Calculated properties

## Y₂RhZn₂ (space group C2/c)
r2SCAN results
G-modulus: 18.2 GPa
modulus of elasticity in tension: 50.5 GPa
lateral contraction ratio ν: 0.39
ρ: 6.67 g/cc
K: 72.7 GPa
universal anisotropy: 3.0

## InV₃O₈ (space group C2)
r²SCAN+U results
G-modulus: 51 GPa
modulus of elasticity in tension: 129 GPa

## CrFeCoSi (space group F4̄3m)
r2SCAN results
G-modulus: 95.9 GPa
modulus of elasticity in tension: 255 GPa
lateral contraction ratio ν: 0.33
ρ: 7.50 g/cc
K: 249 GPa
universal anisotropy: 3.0

## RuPd₄ (space group I4/m)
r2SCAN results
G-modulus: 63.0 GPa
modulus of elasticity in tension: 169 GPa
lateral contraction ratio ν: 0.34
ρ: 11.8 g/cc
K: 182 GPa
universal anisotropy: 1.6

## CaDy₃Ni₆P₆O₂ (space group P4mm)
r2SCAN results
G-modulus: 63 GPa
modulus of elasticity in tension: 162 GPa

## Ni6Sn2Sb (space group I4mm)
r²SCAN+rVV10 results
G-modulus: 51 GPa
modulus of elasticity in tension: 137 GPa

## orthorhombic Ag₂SO₄ (space group Fddd)
r2SCAN results
G-modulus: 11 GPa
modulus of elasticity in tension: 31 GPa

## Pr₂Co₁₅Ga₂ (space group R3̄m)
r2SCAN results
G-modulus: 49 GPa
modulus of elasticity in tension: 132 GPa

## Fe₅B₆ (space group Cmmm)
r2SCAN results
G-modulus: 163 GPa
modulus of elasticity in tension: 399 GPa

## ZrNi₄Sn (space group F4̄3m)
r2SCAN results
G-modulus: 70.5 GPa
modulus of elasticity in tension: 187 GPa
lateral contraction ratio ν: 0.33
ρ: 9.11 g/cc
K: 180 GPa
universal anisotropy: 0.23

## C₄H₆AgN₃O₅ (space group Pnma)
r²SCAN+rVV10 results
G-modulus: 5.5 GPa
modulus of elasticity in tension: 15.4 GPa
lateral contraction ratio ν: 0.40
ρ: 2.60 g/cc
K: 25.7 GPa
universal anisotropy: 1.8

## YbPd₂Si₂ (space group I4/mmm)
r2SCAN results
G-modulus: 48.0 GPa
modulus of elasticity in tension: 128 GPa
lateral contraction ratio ν: 0.33
ρ: 8.65 g/cc
K: 123 GPa
universal anisotropy: 0.46

## ordered SrMg₀.₂₅Zn₀.₇₅ (space group P4/mmm)
r2SCAN results
G-modulus: 16.4 GPa
modulus of elasticity in tension: 40.5 GPa
lateral contraction ratio ν: 0.23
ρ: 3.81 g/cc
K: 25.0 GPa
universal anisotropy: 0.28

## Zn-kapellasite (Cu₃Zn(OH)₆Cl₂)
r²SCAN+rVV10 results
G-modulus: 26.3 GPa
modulus of elasticity in tension: 67.8 GPa
lateral contraction ratio ν: 0.29
ρ: 3.72 g/cc
K: 50.1 GPa
universal anisotropy: 0.58

## LSO (Lu₂SiO₅)
r2SCAN results
G-modulus: 68.1 GPa
modulus of elasticity in tension: 169 GPa
lateral contraction ratio ν: 0.24
ρ: 7.42 g/cc
K: 107 GPa
universal anisotropy: 0.60
measured: shear modulus 71 GPa (polycrystal, 295 K, impulse excitation), Young's modulus 176 GPa (polycrystal, 295 K, impulse excitation), Poisson's ratio 0.24 (polycrystal, 295 K, impulse excitation), density 7.4 g/cm³ (Ce-activated scintillator), bulk modulus 113 GPa (polycrystal, 295 K, impulse excitation)

## Sc₂PtAl (space group Fm3̄m)
r2SCAN results
G-modulus: 40 GPa
modulus of elasticity in tension: 106 GPa

## TbAgSn (space group P6₃mc)
r2SCAN results
G-modulus: 46.1 GPa
modulus of elasticity in tension: 116 GPa
lateral contraction ratio ν: 0.26
ρ: 8.96 g/cc
K: 77.6 GPa
universal anisotropy: 0.17

## Ba2MgO3 (space group C2/c)
r2SCAN results
G-modulus: 36 GPa
modulus of elasticity in tension: 94 GPa

## YInGa₂S₆ (space group C2/c)
r2SCAN results
G-modulus: 28.0 GPa
modulus of elasticity in tension: 73.9 GPa
lateral contraction ratio ν: 0.32
ρ: 3.90 g/cc
K: 67.5 GPa
universal anisotropy: 0.35

## Y₆NiIn₂ (space group P6̄2m)
r2SCAN results
G-modulus: 29.0 GPa
modulus of elasticity in tension: 74.3 GPa
lateral contraction ratio ν: 0.28
ρ: 5.46 g/cc
K: 57.1 GPa
universal anisotropy: 0.26

## V₃Mn₄Si (space group R3̄m)
r2SCAN results
G-modulus: 90.1 GPa
modulus of elasticity in tension: 214 GPa
lateral contraction ratio ν: 0.19
ρ: 6.33 g/cc
K: 115 GPa
universal anisotropy: 0.49

## Sc3Ga2 (space group Immm)
r2SCAN results
G-modulus: 42 GPa
modulus of elasticity in tension: 106 GPa

## Pd3Se8 (space group R-3)
r2SCAN results
G-modulus: 13 GPa
modulus of elasticity in tension: 36 GPa

## ullmannite-type PdSbSe
LDA results
G-modulus: 39 GPa
modulus of elasticity in tension: 106 GPa